{"compound": "AlGa2BN4", "space_group": "P-42m, #111", "method": "r²SCAN+D4", "effective mass of electrons [m0]": 0.29}
{"compound": "Sb2STe2", "space_group": "R3m", "system": "sheet, 2 layers", "method": "PBE+D3(BJ)", "cleaving energy [J m-2]": 0.54}
{"compound": "Hf2BiKO6", "space_group": "R3, #146", "method": "r2SCAN", "crystallographic density Dx [g/cm3]": 8.27, "ΔE vs. competing phases [meV atom⁻¹]": -2, "cohesive energy per atom [eV per atom]": 6.17}
{"compound": "Zn4TeS3", "space_group": "P-43m, #215", "method": "HSE06", "calculated minimum direct energy gap [eV]": 2.30}
{"compound": "CoNa2O3", "space_group": "C2/m, #12", "method": "r²SCAN+U", "formation energy from the elements [eV per atom]": -1.40}
{"compound": "RbGd3O4F2", "space_group": "P-3m1", "method": "r²SCAN+rVV10", "crystallographic density Dx [g/cm3]": 6.94, "ΔE vs. competing phases [meV atom⁻¹]": 87, "cohesive energy per atom [eV per atom]": 6.32}
{"compound": "Si5C7", "space_group": "P1, #1", "method": "SCAN", "average volume per atom [Å³/atom]": 9.2}
{"compound": "Rb2PoCl6", "space_group": "P4_2/m, #84", "method": "r2SCAN", "crystallographic density Dx [g/cm3]": 2.90, "ΔE vs. competing phases [meV atom⁻¹]": 29, "cohesive energy per atom [eV per atom]": 2.82}
{"compound": "ScAl3N4", "space_group": "Pm-3m", "method": "PBEsol", "arithmetic mean of the Voigt and Reuss shear moduli [GPa]": 194.6, "polycrystalline Young's modulus (Hill) [GPa]": 460.1, "highest Gamma-point phonon wavenumber of the calculated cell [cm-1]": 699.5, "ΔE_mix vs. Fm-3m ScN and Fm-3m AlN [meV atom⁻¹]": 157.6, "VRH Poisson's ratio": 0.182, "polycrystalline P-wave velocity [km/s]": 11.03}
{"compound": "Ba3NbSbAs2O", "space_group": "Pnma", "method": "r²SCAN+rVV10", "calculated Eg [eV]": 1.17}
{"compound": "CsCl-type RuZr", "system": "8 GPa", "method": "PBEsol", "unit-cell parameter a [Å]": 3.192, "crystallographic density Dx [g/cm3]": 9.820, "average nearest-neighbor distance [Å]": 2.764, "shortest Zr–neighbor distance in the first coordination shell [Å]": 2.764, "maximum first-shell bond length around zirconium [Å]": 2.764, "volumetric strain [%]": -3.665, "observed": "RuZr (Pm-3m) at ambient pressure: a = 3.25 Å (diffraction)"}
{"compound": "Cs2TlPb3I9", "space_group": "P-3m1", "method": "HSE06", "calculated Eg [eV]": 2.00}
{"compound": "NiF3", "space_group": "R-3, #148", "system": "start: HSE06", "method": "DFT (HSE06)", "bandgap of the HSE06 calculation used as input to G0W0 [eV]": 2.00}
{"compound": "PbTl2Te2", "space_group": "R-3m, #166", "method": "HSE06", "calculated minimum direct energy gap [eV]": 0.28}
{"compound": "CaSrF4", "space_group": "R-3m, #166", "system": "-1.5% isotropic strain within the (0001) plane", "method": "GW (G₀W₀@PBE)", "calculated lowest direct band-gap energy E_dir [eV]": 10.57}
{"compound": "NiCeP2", "space_group": "Pmm2, #25", "method": "r2SCAN", "net magnetization [μB per atom]": 0.00}
{"compound": "W(PO4)N", "space_group": "Cc", "method": "r2SCAN", "average volume per atom [Å³/atom]": 12.7}
{"compound": "2H-TaS2", "system": "atomically thin sheet, 1-layer-thick film", "method": "PBE+D3(BJ)", "cleaving energy [J m-2]": 0.53}
{"compound": "FeCsF4", "space_group": "P4/mmm, #123", "method": "PBE", "formation energy from the elements [eV per atom]": -2.45}
{"compound": "Mn5O8", "space_group": "R-3m, #166", "system": "double counting: following, kelvin: 600", "method": "PBEsol+DMFT at 600 K", "magnetic-ion character at the poorer band edge in DMFT, set to 0 if gapless or if a wide band determines the gap [%]": 50}
{"compound": "Ba4AgCu2FeO8", "space_group": "P42/mmc", "method": "r²SCAN+U", "net magnetization [μB per atom]": 0.00}
{"compound": "TlCs2SbCl6", "space_group": "Fm-3m, #225", "method": "r²SCAN+rVV10", "crystallographic density Dx [g/cm3]": 3.81, "ΔE vs. competing phases [meV atom⁻¹]": 35, "cohesive energy per atom [eV per atom]": 3.10}
{"compound": "Al2Ti4CN", "space_group": "P-3m1, #164", "method": "SevenNet-0 (machine-learned potential)", "formation energy from the elements [eV per atom]": -1.00}
{"compound": "KHg2In", "space_group": "Fm-3m", "method": "r2SCAN", "average volume per atom [Å³/atom]": 28.1}